formula, space group, system, theory, remark, result, experimental value
Ti₄Ru₅Sn, P4/mmm, -, r²SCAN, -, n(Sn 5p) per atom summed over filled states 2.6; occupied Sn 5p band center relative to the Fermi level -4.87 eV, -
Zr₂Co, I4/mcm, -, rVV10, -, enthalpy of formation -0.27 eV/atom, formation enthalpy = -79.3 kJ/mol (by direct synthesis calorimetry)
ZnZrTe₂, Amm2, -, r²SCAN, -, shear modulus 33.9 GPa; Young's modulus E 85.6 GPa; Poisson's ratio ν 0.26; ρ 7.13 g/cc; modulus of hydrostatic compression 52.9 GPa; universal anisotropy 3.3, -
claudetite (As2O3), P21/c, holes, r2SCAN + SOC, -, S at carrier concentration 1e+18 cm⁻³ and T = 600 K 766 uV/K; S at carrier concentration 1e+19 cm⁻³ and T = 600 K 567 uV/K; S at carrier concentration 1e+20 cm⁻³ and T = 600 K 370 uV/K; S at carrier concentration 1e+21 cm⁻³ and T = 600 K 180 uV/K, -
Ta₂Nb₅Co₆, R3̄m, -, r2SCAN + SOC, -, Co orbital moment for magnetization along the b axis 0.067 μB; Co orbital magnetic moment (spin quantization axis along [1 0.50 −0.05]) 0.059 μB, -
PdAu₂F₆, P1̄, -, r2SCAN+rVV10, -, n(Pd 4d) per atom summed over filled states 8.4; occupied Pd 4d band centre relative to the VBM -1.47 eV; n(Au 5d) per atom summed over filled states 9.0; occupied Au 5d band centre relative to the VBM -3.33 eV; n(F 2p) per atom summed over filled states 5.6; occupied F 2p band centre relative to the VBM -4.53 eV, -
PtTa₂Te₅Se, Cm, -, optPBE-vdW, doubtful: it includes the strain energy of another functional's geometry, enthalpy of formation -0.35 eV/atom, -
Cs₂SrMgF₆, P4/mmm, -, r²SCAN, -, enthalpy of formation -3.54 eV/atom, -